With r²SCAN+rVV10, we obtain for trigonal Al<sub>2</sub>RbAsO<sub>6</sub> (P-31m, No. 162) a B<sub>0</sub> of 79 GPa. With DFT-PBEsol, we obtain for Heusler Ga<sub>2</sub>IrLi (at 6 GPa) a B<sub>0</sub> of 169 GPa. Calculations on B3 zinc(II) oxide (+1% biaxial strain in the (001) plane) with DFT-PBEsol yield a B<sub>0</sub> of 144 GPa. When unstrained ZnO (wurtzite (B4), P63mc) is measured, the bulk modulus is 144 GPa (ultrasonic pulse technique). With DFT-PBEsol, we obtain for hexagonal RuVNbC (P-6m2, No. 187) a B<sub>0</sub> of 263 GPa.